Q: What does r2SCAN+rVV10 give for germanium diselenide (GeSe₂) (Fdd2)?
A: The orientation-averaged linear CTE (100 K) is 9.3 ppm/K, the orientation-averaged linear CTE (200 K) is 11.1 ppm/K, the orientation-averaged linear CTE (300 K) is 11.7 ppm/K, the orientation-averaged linear CTE (400 K) is 11.9 ppm/K, the orientation-averaged linear CTE (500 K) is 12.0 ppm/K and the orientation-averaged linear CTE (700 K) is 12.1 ppm/K.
Experiment gives GeSe2 (amorphous) a linear thermal expansion coefficient of 16 10⁻⁶/K (300 to 500 K, glass, below Tg).

Q: What does r²SCAN give for D019 trititanium aluminide?
A: The orientation-averaged linear CTE (1000 K) is 9.6 ppm/K and the orientation-averaged linear CTE (1300 K) is 9.8 ppm/K.

Q: What does r²SCAN give for AlB2-type chromium diboride?
A: The orientation-averaged linear CTE (1000 K) is 9.8 ppm/K and the orientation-averaged linear CTE (1300 K) is 10.0 ppm/K.

Task: estimate the r2SCAN+rVV10 result for orthorhombic black phosphorus.
Answer: orientation-averaged linear CTE (100 K) 4.9 ppm/K, orientation-averaged linear CTE (200 K) 6.7 ppm/K, orientation-averaged linear CTE (300 K) 7.3 ppm/K, orientation-averaged linear CTE (400 K) 7.6 ppm/K, orientation-averaged linear CTE (500 K) 7.7 ppm/K and orientation-averaged linear CTE (700 K) 7.8 ppm/K
In experiments on it, the linear thermal expansion coefficient is 8.47 10⁻⁶/K (A17 orthorhombic, 298 to 750 K, synchrotron powder XRD).

Task: estimate the r2SCAN+rVV10 result for 2H-WSe2 (P63/mmc).
Answer: orientation-averaged linear CTE (100 K) 5.4 ppm/K, orientation-averaged linear CTE (200 K) 7.1 ppm/K, orientation-averaged linear CTE (300 K) 7.6 ppm/K, orientation-averaged linear CTE (400 K) 7.8 ppm/K, orientation-averaged linear CTE (500 K) 7.8 ppm/K and orientation-averaged linear CTE (700 K) 7.9 ppm/K
Experiment gives WSe2 (hexagonal layered, P63/mmc) a linear thermal expansion coefficient of 3.5 10⁻⁶/K (monolayer, film, in the basal plane, 291 to 837 K, 4D-STEM nanobeam electron diffraction).

Task: estimate the r2SCAN+rVV10 result for Zn4TeSe3 (P-43m).
Answer: orientation-averaged linear CTE (100 K) 4.1 ppm/K, orientation-averaged linear CTE (200 K) 7.0 ppm/K, orientation-averaged linear CTE (300 K) 7.8 ppm/K, orientation-averaged linear CTE (400 K) 8.1 ppm/K, orientation-averaged linear CTE (500 K) 8.2 ppm/K and orientation-averaged linear CTE (700 K) 8.3 ppm/K

Q: What does r2SCAN+U give for MgVO₃ (Cmcm)?
A: The orientation-averaged linear CTE (1000 K) is 4.1 ppm/K and the orientation-averaged linear CTE (1300 K) is 4.2 ppm/K.

Task: estimate the r²SCAN result for YSc₃O₆ (Ia3̄).
Answer: orientation-averaged linear CTE (1000 K) 9.0 ppm/K and orientation-averaged linear CTE (1300 K) 9.1 ppm/K

Q: What does r²SCAN give for CaCuP (P6₃/mmc)?
A: The orientation-averaged linear CTE (100 K) is 7.8 ppm/K, the orientation-averaged linear CTE (200 K) is 12.0 ppm/K, the orientation-averaged linear CTE (300 K) is 13.3 ppm/K, the orientation-averaged linear CTE (400 K) is 13.8 ppm/K, the orientation-averaged linear CTE (500 K) is 14.0 ppm/K and the orientation-averaged linear CTE (700 K) is 14.3 ppm/K.

Q: What does r2SCAN+U give for Ba₂CrNbO₆ (P6₃/mmc)?
A: The orientation-averaged linear CTE (100 K) is 5.1 ppm/K, the orientation-averaged linear CTE (200 K) is 8.0 ppm/K, the orientation-averaged linear CTE (300 K) is 9.4 ppm/K, the orientation-averaged linear CTE (400 K) is 10.0 ppm/K, the orientation-averaged linear CTE (500 K) is 10.4 ppm/K and the orientation-averaged linear CTE (700 K) is 10.7 ppm/K.

Task: estimate the r2SCAN+rVV10 result for chalcopyrite copper indium telluride.
Answer: orientation-averaged linear CTE (1000 K) 9.2 ppm/K and orientation-averaged linear CTE (1300 K) 9.2 ppm/K